Simulation summary

* Ti7Al2O15 (#12), (001) surface plane, terminated by 2 O, with Ti beneath: r2SCAN work function 3.18 eV
* Pd5Se2 (#15): r2SCAN magnetic moment 0.00 μB/atom
* Bi4Li3La3 (#220): MACE-MPA-0 (machine-learned potential) E_f -0.73 eV per atom
* Rh3CoV2 (#65): r2SCAN + SOC m_orb(V) for M ∥ b -0.014 μ_B, m_orb(Co) for M ∥ b 0.070 μ_B, μ_orb of V (spins ∥ a) -0.010 μ_B, μ_orb of Co (spins ∥ a) 0.075 μ_B
* CdCs2Cl2F2 (#139): r2SCAN+rVV10 volume per atom 25.6 Å3/atom
* Rb3K2AgBiSb (R3m): PBEsol Hill-averaged shear modulus G_H 6.83 GPa, polycrystalline Young's modulus (Hill) 17.77 GPa, highest Gamma-point phonon wavenumber of the calculated cell 177.1 cm^-1, alloy formation enthalpy from the R-3m parent compounds Rb3K2AgSb2 and Rb3K2AgBi2 0.685 meV/atom, Poisson's ratio (Voigt–Reuss–Hill average) 0.302, polycrystalline longitudinal sound velocity 2.419 km s⁻¹
* CrZnMg2N4 (#121), mobile electrons: HSE06 + SOC Seebeck coefficient at 300 K and a carrier concentration of 1e+18 cm⁻³ -502 μV/K, Seebeck coefficient at 300 K and a carrier concentration of 1e+19 cm⁻³ -306 μV/K, Seebeck coefficient at 300 K and a carrier concentration of 1e+20 cm⁻³ -133 μV/K, Seebeck coefficient at 300 K and a carrier concentration of 1e+21 cm⁻³ -42 μV/K
* tetragonal InGaP2(001) [zincblende (100)]/orthorhombic Sr2Si(001) heterostructure: r2SCAN+rVV10 with HSE06 band edges valence band lineup (film measured from the substrate) -0.416 eV, conduction band lineup (film measured from the substrate) 0.573 eV
* 3R-AlCuO2, manganese on the copper site, in the growth that favours it most: r2SCAN with HSE06 band edges formation energy E_f of the defect with charge 0 for a Fermi level at the top of the valence band 2.25 eV, formation energy E_f of the defect with charge -1 for a Fermi level at the top of the valence band 5.48 eV
* NpAg2LiSe4 (#10): r2SCAN theoretical band gap 0.00 eV
* VAs (#63): r2SCAN mean onsite force constant of the vanadium atoms 159 N/m, mean onsite force constant of the arsenic atoms 174 N/m
* Al6Ni3Pt (#156), (11-20) surface plane, 4.1 Å film: HISS theoretical band gap 0.00 eV
* C23H16O (#2): r2SCAN+rVV10 average QTAIM charge of C 0.01 e, average QTAIM charge of H 0.06 e, average QTAIM charge of O -1.18 e
* C11H16O2 (#4): r2SCAN+rVV10 hole effective mass at 7° from the normal to the bc plane 11 m₀, hole eff. mass (7° from c) 25 m₀, effective hole mass parallel to b 27 m₀
* Nb3LaSr3O12 (#146): r2SCAN shifted to the HSE06 gap direct-transition absorption onset at α = 1 × 10⁴ cm⁻¹ 4.94 eV, theoretical blueshift of the absorption onset from the bandgap 0.21 eV, direct-transition absorption onset at α = 10 × 10⁴ cm⁻¹ 5.18 eV, 589 nm absorption coefficient due to k-conserving transitions 0.00 per μm, ideal solar cell efficiency for a 0.5 μm thick absorber with direct absorption only 0.0 %
* gamma′-Fe4N (#221): r2SCAN-L volume per atom 11.0 Å3/atom [measured: Fe4N (P-43m): volume = 10.89 Å³/atom (diffraction)]